Calculated properties

A neutral O vacancy (site 1 of 2) in Tl2Cr2PbO8 in R-3m (26-atom cell, from the pure elements) was studied in r2SCAN+rVV10, where its energy of formation equals 4.03 eV.
Within r2SCAN+rVV10 with HSE06 band edges, the trigonal GeO2(10-10)/TiO2(101) (I4_1/amd) interface is found to have a band offset VBM(GeO2) − VBM(TiO2) of -0.84 eV and a band offset CBM(GeO2) − CBM(TiO2) of 1.00 eV.
A-type Y2O3 in No. 164 was studied in optB88-vdW, where its V/N equals 13.6 A^3/atom. In experiments on Y2O3 (Ia-3), the volume is 15.07 Å³/atom (298 K, diffraction).
Within r2SCAN meta-GGA, GeSi7 in P-43m is found to have a mean linear expansion coefficient α at 100 K of 0.2 ppm/K, a mean linear expansion coefficient α at 200 K of 2.2 ppm/K, a mean linear expansion coefficient α at room temperature of 3.4 ppm/K, a mean linear expansion coefficient α at 400 K of 4.0 ppm/K, a mean linear expansion coefficient α at 500 K of 4.3 ppm/K and a mean linear expansion coefficient α at 700 K of 4.6 ppm/K.
SnIn4ZrMg2 in No. 139 was studied in r2SCAN meta-GGA, where its bulk resistivity times mean free path along the axis where the product is largest equals 15.2 ×10⁻¹⁶ Ω m².
Within r2SCAN meta-GGA, HgCu2GeSeS3 in No. 8 is found to have a copper 3d occupation number per atom of 9.8, a copper 3d band centre (filled states only, valence band top at zero) of -1.90 eV, a mercury 5d occupation number per atom of 10, a mercury 5d band centre (filled states only, valence band top at zero) of -7.33 eV, a germanium 4s occupation number per atom of 1.3 and a germanium 4s band centre (filled states only, valence band top at zero) of -10.67 eV.
Within r2SCAN meta-GGA, CaBe(PO4)F in P21/c (at 300 K) is found to have a κph of 3.9 W m-1 K-1, an isotopically pure lattice thermal conductivity of 3.9 W m-1 K-1, a κph with boundary scattering for 100 nm grains of 3.2 W m-1 K-1, a phononic thermal diffusivity of 1.6 mm²/s, an isochoric volumetric heat capacity of 2.40 MJ/(m³ K) and a heat-capacity-weighted anharmonic linewidth-to-frequency ratio in percent of 1.5.
Within r2SCAN+rVV10, InBaKAs2 in No. 12 is found to have a Vzz at the K nucleus of -2.33 ×10²¹ V/m², a (Vxx − Vyy)/Vzz at the K site of 0.18, an unsigned quadrupole coupling constant (QCC) of K of 3.40 MHz, a maximum potassium nuclear quadrupole resonance (NQR) frequency of 1.71 MHz, a Vzz at the Ba nucleus of 11.8 ×10²¹ V/m² and a (Vxx − Vyy)/Vzz at the Ba site of 0.27.
Within r2SCAN + spin-orbit coupling, holes in LaAg2BiS4 in P2/m (remark: The undoped crystal's own electrons and holes change the coefficient by 10 μV/K or more up to 10¹⁹ per cm³ at 900 K, and the second set's often at heavier doping and lower temperature too. Those values hang on the gap, and on giving electrons and holes the same relaxation time. r2SCAN usually makes a gap too narrow. HSE06 gives these bands a gap of 1.05 eV) is found to have a thermopower at 900 K for a doping level of 1e+18 cm⁻³ of 242 μV K⁻¹, a thermopower at 900 K for a doping level of 1e+19 cm⁻³ of 490 μV K⁻¹, a thermopower at 900 K for a doping level of 1e+20 cm⁻³ of 315 μV K⁻¹ and a thermopower at 900 K for a doping level of 1e+21 cm⁻³ of 136 μV K⁻¹.
C15H14N4O in P-1 was studied in r2SCAN+rVV10, where its electron effective mass equals 13.00 m0.
Within DFT (PBEsol), Sc2SrS4 in No. 97 is found to have a harmonic mean of the directional hole effective masses of 1.157 m0.
Within MACE-MPA-0+D3(BJ) (machine-learned potential), ordered W0.75Mo0.25SeTe in No. 8 is found to have an E_f of -0.37 eV atom⁻¹.